a film of tetragonal CuInS2 (110) on monoclinic ZrSe3 (001) was studied in r2SCAN+rVV10 with HSE06 band edges, where its valence offset (film less substrate) equals -0.0698 eV and its conduction offset (film less substrate) equals 0.172 eV.
CsBH2F2 (P-4m2) (Pmm2 atomic arrangement with 0% mixed pairs) was studied in HSE06 hybrid DFT, where its formation energy equals -1.80 eV/atom.
When MgSeO4 (phase not stated) is measured, the formation enthalpy is -968.51 kJ/mol (298 K). Within HSE06 hybrid DFT, MgSeO4 (I-4) is found to have a formation energy of -1.47 eV/atom.
Within r2SCAN meta-GGA, Sr3Ni4Sn4 (Immm) is found to have a unscreened plasma energy of free electrons of 3.45 eV, a least unscreened plasma energy over polarisations of 2.18 eV, a lowest plasmon of 12.10 eV, a plasmonic quality −ε1/ε2 at 633 nm of 0.21, a sunlight absorbed by an opaque piece of 44 % and a daylight through a 10 nm film of 40 %.
Substitutional O on the S site (OS) (site 3 of 3) in Pt5S3Se5Te2 (P3m1) (on 1 of 9 sublattice sites) was studied in SOGGA (remark: doubtful: it includes the strain energy of another functional's geometry), where its substitution energy equals 0.67 eV.
Al2SeO6 (Pnnm) was studied in r2SCAN meta-GGA, where its shear modulus equals 119 GPa, its Young's modulus equals 291 GPa, its Poisson ratio equals 0.23, its density equals 4.49 g/cm³, its hydrostatic bulk modulus equals 168 GPa and its universal anisotropy index equals 0.46.
Within HSE06 hybrid DFT, C8H8CuN4NaO2Se4 (P21/c) is found to have a calculated band gap of 1.25 eV.
In the lab, TiCr2 (P63/mmc) at ambient pressure shows a volume of 14.05 Å³/atom (diffraction). Within HSE06 hybrid DFT, C14 TiCr2 (P63/mmc) (external pressure of 3 GPa) is found to have a volume of 12.8 Å³/atom.
amorphous Si34.6Ca7.1O22.8N35.6 was studied in r2SCAN with HSE06's shift (remark: a learned potential made the glass), where its calculated Tauc gap equals 4.654 eV and its refractive index at 633 nm equals 1.847.
Within r2SCAN+rVV10, α-GeTe is found to have a lowest optical vibration at Γ of 96 cm⁻¹, a highest vibration at Γ, with the longitudinal shift of 168 cm⁻¹ and a mean frequency of the polar vibrations of 98 cm⁻¹.
Within r2SCAN+U, Al4Mo2O9 (P-3c1) is found to have a bulk modulus of 235 GPa.
Within r2SCAN and r2SCAN+rVV10, In2Te3 (I41md) is found to have an electronic permittivity of 6.59, an ionic permittivity of 2.71, a refractive index of 2.57, a birefringence of 0.109, a reflectance below the gap of 0.193 and an electronic polarisability of 31.4 Å³ per formula unit.
Gd2NiAl4Si2 (I4/mmm) was studied in PBEsol+DMFT, where its largest lasting moment of a d shell in the paramagnet equals 0.011 μB, its largest instantaneous moment of a d shell equals 0.951 μB and its mass enhancement of the quasiparticles equals 1.014.
BaSb2O(BO3)2 (P63/m) was studied in HSE06 hybrid DFT, where its calculated least direct gap equals 3.89 eV and its calculated band gap with spin-orbit coupling equals 3.83 eV.
Na3NpSn2Te6 (C2/m) was studied in r2SCAN+rVV10, where its magnetic moment equals 0.00 μB/atom.
Sc2S (P4/nmm) (-0.75% biaxial strain in the (100) plane) was studied in HSE06 hybrid DFT, where its calculated band gap equals 0.00 eV.
ZnSnTeO6 (P321) (at 300 K) was studied in r2SCAN meta-GGA, where its lattice thermal conductivity (a) equals 5.7 W/(m K), its lattice thermal conductivity (b) equals 5.7 W/(m K) and its lattice thermal conductivity (c) equals 5.1 W/(m K).
C13H19NO2 (P-1) was studied in r2SCAN+rVV10, where its hole mass (along a) equals 9.2 m_e and its hole mass (along b) equals 24 m_e.
Within r2SCAN meta-GGA, Ni2CuAuZn4 (R-3m) is found to have a states at the Fermi level of 0.37 per eV per atom.
Within r2SCAN+U, Na2PbNiO4 (P2/m) is found to have a distance to the next valence band of its spin of 0.25 eV.
Within r2SCAN meta-GGA, Hf3Mn2Al (P4/mmm) is found to have a mean Bader charge (Hf) of 1.07 e, a mean Bader charge (Mn) of -1.23 e and a mean Bader charge (Al) of -0.76 e.
Within r2SCAN meta-GGA, CoRh4Ge2 (R-3m) is found to have a nearest neighbours (Rh–Ge) of 2.48 Å and a nearest neighbours (Co–Rh) of 2.53 Å.
a cubic LaSn3 (111) contact on trigonal La2O3 (0001) was studied in r2SCAN+rVV10 with HSE06 band edges (remark: this method failed a lab check: a barrier's change between two metals on one substrate), where its electron barrier equals 2.40 eV and its hole barrier equals 2.88 eV.
Within r2SCAN meta-GGA, Sr2NiRuO6 (P4/mbm) (remark: the magnetic order is undecided) is found to have a largest atomic moment of 1.47 μB, a magnetisation of 0.38 T, a size of the spin polarisation at Fermi level of 80 % and a lead of parallel spins over the best other order of 3 meV per magnetic atom.
Tl2PbIn2Cl6 (C2/m) was studied in HSE06 hybrid DFT, where its calculated least direct gap equals 2.65 eV, its calculated band gap with spin-orbit coupling equals 2.36 eV and its calculated least direct gap with spin-orbit coupling equals 2.51 eV.
Within r2SCAN+U, MnOsSb2O6 (P21/c) is found to have a magnetisation of 0.28 T.
Within DFT (PBEsol), Ta2RuCoNi4 (Cmmm) is found to have a formation energy of -0.35 eV/atom.
Within r2SCAN meta-GGA, La5SnGe2 (I4/mcm) is found to have a magnetic moment of 0.34 μB/atom.
Within r2SCAN+rVV10, Tl2Cd(TeO3)2 (C2/m) is found to have a formation energy of -1.06 eV/atom.
amorphous GaSe (atomic ratio Ga:Se = 7:93) was studied in r2SCAN+rVV10 (remark: a learned potential made the glass; its conductivities tend to be high), where its Cahill-Pohl minimum thermal conductivity at 300 K equals 0.24 W/(m K), its Cahill-Pohl minimum thermal conductivity at high temperature equals 0.24 W/(m K), its longitudinal speed of sound equals 2.05 km/s and its transverse speed of sound equals 1.10 km/s.
Within DFT (PBEsol), Sc5Co4Ga (P4/mmm) (uniaxial [100] strain of +2.4%, laterally clamped) is found to have a calculated band gap of 0.00 eV.
Holes in Sr3Al3Ge2SbO14 (P321) was studied in r2SCAN with spin–orbit coupling (remark: The holes are so heavy that they may hop rather than move in bands, which the calculation assumes), where its highest power factor over relaxation time (300 K) equals 11 ×10¹⁰ W/(m K² s), its highest power factor over relaxation time (600 K) equals 15 ×10¹⁰ W/(m K² s) and its highest power factor over relaxation time (900 K) equals 15 ×10¹⁰ W/(m K² s).